## Li4Mg2GaAl [P-4m2, No. 115]
r2SCAN results
total magnetic moment per atom: 0.00 μB/atom

## ScInN2 [P3m1, No. 156], +1.2% biaxial strain in the (0001) plane
MACE-MPA-0 (machine-learned potential) results
V/N: 15.4 Å^3/atom

## NaBiTi2O6 [P4mm, No. 99]
r2SCAN results
theoretical density: 5.99 g/cm3
formation energy ΔE_cp relative to the most competing phases: 60 meV/atom
cohesive energy (E_coh): 5.57 eV atom⁻¹
measured: Na0.5Bi0.5TiO3 (alloy, rhombohedral perovskite, R3c): density = 6.01 g/cm³ (ceramic, X-ray density, powder XRD Rietveld)

## CsBa4Au5 [Cmcm], (021) surface
PBE results
surface energy: 0.31 J/m²

## MgBe2Se3 [Cmc21]
DD-r2SCANH with spin-orbit coupling results
smallest vertical gap relative to the band gap E_g, both from DD-r2SCANH: 0.05 eV

## Cu3Sc2GaO6 [C2/m, No. 12]
PBEsol results
calculated E_gap: 2.08 eV

## rhombohedral BiI3, no spin
r2SCAN+rVV10 results
formation enthalpy: -0.51 eV atom⁻¹
measured: BiI3 (R-3): formation enthalpy = -151 kJ/mol, or -0.391 eV/atom (298 K)

## Ge: germanium with 1 B, 1 C and 1 H added, and 2 Ge removed, structure 6b3267
PBEsol results
relative energy (starting structure = 0): 0.01 eV

## HfNi2Sn [Fm-3m, No. 225], on the lattice of TiNi2Sn
PBEsol results
mean nearest-neighbour distance: 2.615 Å
⟨d_NN⟩ (Hf site, 8-fold coordination): 2.615 Å

## Tl4BaV2O8 [Cm, No. 8]
r2SCAN+rVV10 results
V/N: 19.3 Å^3/atom

## NaCl-type RbH
GW (G0W0 from PBE) results
calculated minimum direct band gap: 5.216 eV
measured: optical gap = 4.91 eV (at an unstated temperature, by optical transmission)

## Np2Ni2Sn [P4/mbm, No. 127]
r2SCAN results
largest atom-resolved magnetic moment: 3.49 Bohr magnetons
magnetization: 0.00 T
magnitude of the spin polarization at the Fermi level: 0.0 %

## KSbCl4 [Cmc21, No. 36]
r2SCAN+rVV10 results
formation enthalpy: -1.48 eV atom⁻¹

## Lu2Cu2SeS3 [P3m1, No. 156]
r2SCAN results
theoretical density: 6.78 g/cm3
formation energy ΔE_cp relative to the most competing phases: 16 meV/atom
cohesive energy (E_coh): 4.98 eV atom⁻¹

## Ag4Tl3 [R-3m, No. 166]
r2SCAN results
V/N: 22.7 Å^3/atom

## Ba2ZnPN [P21/m, No. 11], (10-1) surface
r2SCAN results
surface ionization energy (IE) calculated with a semilocal XC functional: 1.98 eV
surface electron affinity at the semilocal level: 1.03 eV

## Ca2NiFeO4 [I4/mmm, No. 139]
r2SCAN results
largest atom-resolved magnetic moment: 2.86 Bohr magnetons
magnetization: 0.55 T
energy by which FM order is favored over the best competing order: 19 meV per magnetic atom

## CsPbBr3 [I4/mcm, No. 140]
PBEsol results
remark: without LO-TO splitting
highest Γ-point phonon frequency: 155 cm⁻¹

## Ta2CSb2 [P-3m1]
r2SCAN+rVV10 results
total magnetic moment per atom: 0.00 μB/atom

## TiFe [Pm-3m]
LDA results
K_0: 227 GPa

## Ag3SBr [R3, No. 146]
r2SCAN results
formation enthalpy: -0.25 eV atom⁻¹

## HfGeTe4 [Pmn21, No. 31]
r2SCAN+rVV10 results
theoretical density: 6.71 g/cm3
formation energy ΔE_cp relative to the most competing phases: 21 meV/atom
cohesive energy (E_coh): 3.97 eV atom⁻¹
measured: HfGeTe4 (orthorhombic, Cmc21): density = 7.35 g/cm³ (113 K, X-ray density)

## ZnFeCoO4 [P4122, No. 91]
r2SCAN results
largest on-site spin moment: 4.120 Bohr magnetons

## half-Heusler HfPtGe
PBEsol results
lowest optical phonon frequency at Γ (imaginary shown as negative): 173.2 cm⁻¹
optical birefringence (extraordinary minus ordinary): 0.000

## CuAuF7 [Imma]
PBE results
total magnetic moment per atom: 0.00 μB/atom

## Ba3SrCuO5 [Pmmn, No. 59]
r2SCAN results
formation enthalpy: -2.44 eV atom⁻¹

## HfTaTe4 [P2/m]
LDA results
remark: doubtful: it includes the strain energy of another functional's geometry
formation enthalpy: -0.55 eV atom⁻¹

## MoS2, ultrathin sheet, two layers, turned 180°, S over Mo
SevenNet-0+D3(BJ) (machine-learned potential) results
bilayer binding energy: 0.533 J/m²

## 3C-GaP
PBE results
harmonic mean of the directional hole effective masses: 0.189 m_e
measured: hole mass = 0.67 m_e (300 K)

## TaWMoRu [F-43m]
MACE-MPA-0 (machine-learned potential) results
lowest optical phonon frequency at Γ (imaginary shown as negative): 125.3 cm⁻¹

## Mo3TiN4 [Pm-3m, No. 221]
PET-OMat-S (machine-learned potential) results
formation enthalpy: -0.53 eV atom⁻¹

## zinc-blende AlSb, (110) surface, 13.1 Å film
HSE06@PBE results
calculated E_gap: 1.27 eV
measured: bulk AlSb (F-43m): band gap = 1.6 eV